Computed values

Crystal & Symmetry & Case & Theory & Remark & Result & expt. \\
\hline
trirutile Ta2CoO6 & - & at 600 K & r2SCAN+U & - & lattice thermal conductivity (a) 3.4 W/(m K); lattice thermal conductivity (b) 3.4 W/(m K); lattice thermal conductivity (c) 3.1 W/(m K) & - \\
IrS4 & P21/c & at 600 K & r2SCAN+rVV10 & metallic, and in good metals electrons carry most of the heat; the lattice part leaves out scattering by electrons, so may be too high & lattice thermal conductivity (a) 2.9 W/(m K); lattice thermal conductivity (b) 8.2 W/(m K); lattice thermal conductivity (c) 9.9 W/(m K) & - \\
ZnGa2Te3S & P1 & at 600 K & r2SCAN+rVV10 & - & lattice thermal conductivity (a) 3.1 W/(m K); lattice thermal conductivity (b) 3.0 W/(m K); lattice thermal conductivity (c) 3.5 W/(m K) & - \\
FeTi2O5 & Cmcm & at 600 K & r2SCAN+U & - & lattice thermal conductivity 4.1 W/(m K); isotopically pure lattice thermal conductivity 4.1 W/(m K); lattice thermal conductivity in 100 nm grains 3.2 W/(m K); lattice thermal diffusivity 1.2 mm²/s; isochoric heat capacity 3.29 MJ/(m³ K); heat capacity weighted anharmonic linewidth percent of frequency 7.2 & - \\
monoclinic Ba2TeSe5 & Cm & at 300 K & r2SCAN+rVV10 & - & lattice thermal conductivity (a) 0.75 W/(m K); lattice thermal conductivity (b) 0.95 W/(m K); lattice thermal conductivity (c) 0.85 W/(m K) & - \\
monoclinic Ga2TeSe2 & Cc & at 600 K & r2SCAN+rVV10 & - & lattice thermal conductivity 1.3 W/(m K); isotopically pure lattice thermal conductivity 1.3 W/(m K); lattice thermal conductivity in 100 nm grains 0.96 W/(m K); lattice thermal diffusivity 0.88 mm²/s; isochoric heat capacity 1.49 MJ/(m³ K); heat capacity weighted anharmonic linewidth percent of frequency 3.5 & - \\
monoclinic Mg2BaSi2O7 & C2/c & at 600 K & r2SCAN meta-GGA & - & lattice thermal conductivity 1.4 W/(m K); isotopically pure lattice thermal conductivity 1.4 W/(m K); lattice thermal conductivity in 100 nm grains 1.3 W/(m K); lattice thermal diffusivity 0.50 mm²/s; isochoric heat capacity 2.78 MJ/(m³ K); heat capacity weighted anharmonic linewidth percent of frequency 7.9 & - \\
monoclinic InSeS & P21/c & at 300 K & r2SCAN+rVV10 & - & lattice thermal conductivity (a) 2.6 W/(m K); lattice thermal conductivity (b) 1.4 W/(m K); lattice thermal conductivity (c) 2.4 W/(m K) & - \\
monoclinic CrGaInF6 & C2 & at 300 K & r2SCAN+U & - & lattice thermal conductivity 0.74 W/(m K); isotopically pure lattice thermal conductivity 0.74 W/(m K); lattice thermal conductivity in 100 nm grains 0.71 W/(m K); lattice thermal diffusivity 0.34 mm²/s; isochoric heat capacity 2.16 MJ/(m³ K); heat capacity weighted anharmonic linewidth percent of frequency 8.0 & - \\
tetragonal VN & I41md & at 600 K & r2SCAN meta-GGA & - & lattice thermal conductivity 55 W/(m K); isotopically pure lattice thermal conductivity 55 W/(m K); lattice thermal conductivity in 100 nm grains 37 W/(m K); lattice thermal diffusivity 13 mm²/s; isochoric heat capacity 4.36 MJ/(m³ K); heat capacity weighted anharmonic linewidth percent of frequency 0.40 & - \\
HP-V2O9P2 & - & at 600 K & r2SCAN+U & - & lattice thermal conductivity 3.7 W/(m K); isotopically pure lattice thermal conductivity 3.8 W/(m K); lattice thermal conductivity in 100 nm grains 3.0 W/(m K); lattice thermal diffusivity 1.2 mm²/s; isochoric heat capacity 3.10 MJ/(m³ K); heat capacity weighted anharmonic linewidth percent of frequency 3.9 & - \\
zuktamrurite (FeP2) & - & at 300 K & r2SCAN meta-GGA & - & lattice thermal conductivity (a) 74 W/(m K); lattice thermal conductivity (b) 75 W/(m K); lattice thermal conductivity (c) 89 W/(m K) & - \\
Eu7Cl2F12 & P-6 & at 300 K & r2SCAN meta-GGA & - & lattice thermal conductivity 1.3 W/(m K); isotopically pure lattice thermal conductivity 1.3 W/(m K); lattice thermal conductivity in 100 nm grains 1.1 W/(m K); lattice thermal diffusivity 0.54 mm²/s; isochoric heat capacity 2.38 MJ/(m³ K); heat capacity weighted anharmonic linewidth percent of frequency 5.1 & - \\
orthorhombic Ba2P2O7 & - & at 600 K & r2SCAN meta-GGA & - & lattice thermal conductivity (a) 0.96 W/(m K); lattice thermal conductivity (b) 0.90 W/(m K); lattice thermal conductivity (c) 0.75 W/(m K) & - \\
YGaTeO6 & P-31c & at 300 K & r2SCAN meta-GGA & - & lattice thermal conductivity 11 W/(m K); isotopically pure lattice thermal conductivity 11 W/(m K); lattice thermal conductivity in 100 nm grains 6.6 W/(m K); lattice thermal diffusivity 4.3 mm²/s; isochoric heat capacity 2.49 MJ/(m³ K); heat capacity weighted anharmonic linewidth percent of frequency 1.2 & - \\
Ag2NiMnO4 & P2/m & at 300 K & r2SCAN+U & - & lattice thermal conductivity (a) 16 W/(m K); lattice thermal conductivity (b) 24 W/(m K); lattice thermal conductivity (c) 26 W/(m K) & - \\
TbVO4 & I41/amd & at 600 K & r2SCAN meta-GGA & - & lattice thermal conductivity 4.3 W/(m K); isotopically pure lattice thermal conductivity 4.3 W/(m K); lattice thermal conductivity in 100 nm grains 3.4 W/(m K); lattice thermal diffusivity 1.5 mm²/s; isochoric heat capacity 2.80 MJ/(m³ K); heat capacity weighted anharmonic linewidth percent of frequency 4.4 & - \\
monoclinic WZnSr2O6 & - & at 600 K & r2SCAN meta-GGA & - & lattice thermal conductivity 1.7 W/(m K); isotopically pure lattice thermal conductivity 1.7 W/(m K); lattice thermal conductivity in 100 nm grains 1.6 W/(m K); lattice thermal diffusivity 0.54 mm²/s; isochoric heat capacity 3.11 MJ/(m³ K); heat capacity weighted anharmonic linewidth percent of frequency 7.9 & - \\
trigonal InFeF6 & P-31c & at 600 K & r2SCAN+U & - & lattice thermal conductivity (a) 1.9 W/(m K); lattice thermal conductivity (b) 1.9 W/(m K); lattice thermal conductivity (c) 3.3 W/(m K) & - \\
rhombohedral RuLi4H6 & R-3c & at 300 K & r2SCAN meta-GGA & - & lattice thermal conductivity (a) 3.1 W/(m K); lattice thermal conductivity (b) 3.1 W/(m K); lattice thermal conductivity (c) 4.1 W/(m K) & - \\
cubic BaSnO3 & Pm-3m & at 300 K & r2SCAN meta-GGA & - & lattice thermal conductivity 8.4 W/(m K); isotopically pure lattice thermal conductivity 8.5 W/(m K); lattice thermal conductivity in 100 nm grains 6.1 W/(m K); lattice thermal diffusivity 3.5 mm²/s; isochoric heat capacity 2.43 MJ/(m³ K); heat capacity weighted anharmonic linewidth percent of frequency 2.3 & thermal conductivity 13.2 W/(m K) (single crystal, 300 K, 3-omega) \\
sillimanite (Al2SiO5) & Pnma & at 300 K & r2SCAN meta-GGA & - & lattice thermal conductivity 19 W/(m K); isotopically pure lattice thermal conductivity 19 W/(m K); lattice thermal conductivity in 100 nm grains 11 W/(m K); lattice thermal diffusivity 7.8 mm²/s; isochoric heat capacity 2.46 MJ/(m³ K); heat capacity weighted anharmonic linewidth percent of frequency 0.84 & thermal conductivity 9.09 W/(m K) (sillimanite, polycrystal, 298 K) \\
triclinic ScAu3O6 & P-1 & at 600 K & r2SCAN meta-GGA & - & lattice thermal conductivity (a) 3.7 W/(m K); lattice thermal conductivity (b) 5.4 W/(m K); lattice thermal conductivity (c) 4.6 W/(m K) & - \\
monoclinic USr2Rb3O6 & C2/m & at 600 K & r2SCAN+U & - & lattice thermal conductivity (a) 1.9 W/(m K); lattice thermal conductivity (b) 1.7 W/(m K); lattice thermal conductivity (c) 1.4 W/(m K) & - \\
monoclinic FeSeS & P21/c & at 600 K & r2SCAN meta-GGA & - & lattice thermal conductivity (a) 11 W/(m K); lattice thermal conductivity (b) 12 W/(m K); lattice thermal conductivity (c) 12 W/(m K) & - \\
monoclinic VScLa2S6 & P21/c & at 300 K & r2SCAN meta-GGA & - & lattice thermal conductivity 2.6 W/(m K); isotopically pure lattice thermal conductivity 2.6 W/(m K); lattice thermal conductivity in 100 nm grains 1.9 W/(m K); lattice thermal diffusivity 1.5 mm²/s; isochoric heat capacity 1.74 MJ/(m³ K); heat capacity weighted anharmonic linewidth percent of frequency 2.1 & - \\
chalcopyrite SnBeP2 & - & at 300 K & r2SCAN meta-GGA & - & lattice thermal conductivity (a) 37 W/(m K); lattice thermal conductivity (b) 37 W/(m K); lattice thermal conductivity (c) 33 W/(m K) & - \\
trigonal IrScYO6 & P-31c & at 300 K & r2SCAN meta-GGA & - & lattice thermal conductivity 6.9 W/(m K); isotopically pure lattice thermal conductivity 6.9 W/(m K); lattice thermal conductivity in 100 nm grains 4.4 W/(m K); lattice thermal diffusivity 2.8 mm²/s; isochoric heat capacity 2.49 MJ/(m³ K); heat capacity weighted anharmonic linewidth percent of frequency 1.5 & - \\
tetragonal In2Ir4EuGe4 & I-42m & at 600 K & r2SCAN meta-GGA & - & lattice thermal conductivity 1.8 W/(m K); isotopically pure lattice thermal conductivity 1.8 W/(m K); lattice thermal conductivity in 100 nm grains 1.4 W/(m K); lattice thermal diffusivity 0.84 mm²/s; isochoric heat capacity 2.14 MJ/(m³ K); heat capacity weighted anharmonic linewidth percent of frequency 4.0 & - \\
triclinic ScPS4 & P-1 & at 300 K & r2SCAN+rVV10 & - & lattice thermal conductivity (a) 5.5 W/(m K); lattice thermal conductivity (b) 3.6 W/(m K); lattice thermal conductivity (c) 1.2 W/(m K) & - \\
tetragonal TaNiBiO6 & P42nm & at 600 K & r2SCAN+U & - & lattice thermal conductivity (a) 4.1 W/(m K); lattice thermal conductivity (b) 4.1 W/(m K); lattice thermal conductivity (c) 3.7 W/(m K) & - \\
orthorhombic SnScAuS3 & Cmcm & at 300 K & r2SCAN meta-GGA & - & lattice thermal conductivity 1.5 W/(m K); isotopically pure lattice thermal conductivity 1.5 W/(m K); lattice thermal conductivity in 100 nm grains 1.2 W/(m K); lattice thermal diffusivity 0.88 mm²/s; isochoric heat capacity 1.71 MJ/(m³ K); heat capacity weighted anharmonic linewidth percent of frequency 6.2 & - \\